Simulation summary

HfZrAlN₃ (space group I4mm) | PBEsol | elastic modulus C33: 506.0 GPa | elastic modulus C44: 174.3 GPa | direction-averaged Drude plasma frequency: 5.510 eV | in-plane Drude plasma frequency: 6.600 eV | Drude plasma energy ħω_p along the c axis: 1.987 eV | direction-averaged ρλ: 13.55 10⁻¹⁶ Ω m²
NiCuAl₂ (space group P6̄m2) | PBEsol | elastic modulus C33: 286.8 GPa | elastic modulus C44: 81.55 GPa | polycrystalline Poisson's ratio ν (Hill average): 0.284 | aggregate compressional wave velocity V_P: 6.310 km s⁻¹ | v_t (polycrystal): 3.465 km s⁻¹ | Debye temperature derived from elastic moduli: 492.5 K
ordered Hf₀.₂₅Zr₀.₇₅N (space group P4/mmm) | r2SCAN | elastic modulus C33: 578.2 GPa | elastic modulus C44: 128.1 GPa | polycrystalline Poisson's ratio ν (Hill average): 0.251 | aggregate compressional wave velocity V_P: 7.376 km s⁻¹ | v_t (polycrystal): 4.255 km s⁻¹ | Debye temperature derived from elastic moduli: 615.4 K
RuCoNiAl3 (space group P4mm) | PBEsol | elastic modulus C33: 336.2 GPa | elastic modulus C44: 126.4 GPa | direction-averaged Drude plasma frequency: 4.061 eV | in-plane Drude plasma frequency: 4.365 eV | Drude plasma energy ħω_p along the c axis: 3.371 eV | direction-averaged ρλ: 15.47 10⁻¹⁶ Ω m²
CaPd₂P₂ (space group I4/mmm) | PBEsol | elastic modulus C33: 218.0 GPa | elastic modulus C44: 61.66 GPa | polycrystalline Poisson's ratio ν (Hill average): 0.319 | aggregate compressional wave velocity V_P: 5.554 km s⁻¹ | v_t (polycrystal): 2.863 km s⁻¹ | Debye temperature derived from elastic moduli: 376.4 K [experiment: Debye temperature = 278 K (single crystal, calorimetric, relaxation calorimetry)]
argutite (GeO₂), -0.5% biaxial strain in the (001) plane | PBEsol | elastic modulus C33: 533.4 GPa | elastic modulus C44: 146.1 GPa | ΔE vs. the undeformed cell: 0.624 meV/atom | mean in-plane stress σ_∥ (positive = tensile): -1.851 GPa | polycrystalline Poisson's ratio ν (Hill average): 0.263 | aggregate compressional wave velocity V_P: 8.207 km s⁻¹ [experiment: unstrained GeO2 (P42/mnm): C44 = 161.5 GPa (single crystal, ultrasonics); unstrained GeO2 (rutile structure, P42/mnm): C33 = 599.4 GPa (298 K); unstrained GeO2 (rutile, P42/mnm): longitudinal speed of sound = 8.56 km/s (298 K); unstrained GeO2 (tetragonal, P42/mnm): Poisson's ratio = 0.26 (isotropic average)]
rhombohedral GeTe, at 1 GPa | PBEsol | elastic modulus C33: 65.77 GPa | elastic modulus C44: 48.72 GPa | polycrystalline Poisson's ratio ν (Hill average): 0.202 | aggregate compressional wave velocity V_P: 3.913 km s⁻¹ | v_t (polycrystal): 2.390 km s⁻¹ | Debye temperature derived from elastic moduli: 266.6 K [experiment: GeTe (R3m) at ambient pressure: longitudinal speed of sound = 3.3 km/s (polycrystal, resonant ultrasound spectroscopy), transverse speed of sound = 1.74 km/s (polycrystal, 300 K, resonant ultrasound); GeTe (rhombohedral, R3m) at ambient pressure: Poisson's ratio = 0.25 (ceramic, 300 K, derived from ultrasonic sound velocities), Debye temperature = 215.3 K (ceramic, 300 K, from elastic constants, derived from ultrasonic sound velocities)]
ordered Sc₀.₅In₀.₅N (space group R3m) | PBEsol | elastic modulus C33: 228.2 GPa | elastic modulus C44: 35.03 GPa | polycrystalline Poisson's ratio ν (Hill average): 0.354 | aggregate compressional wave velocity V_P: 6.201 km s⁻¹ | v_t (polycrystal): 2.946 km s⁻¹ | Debye temperature derived from elastic moduli: 402.4 K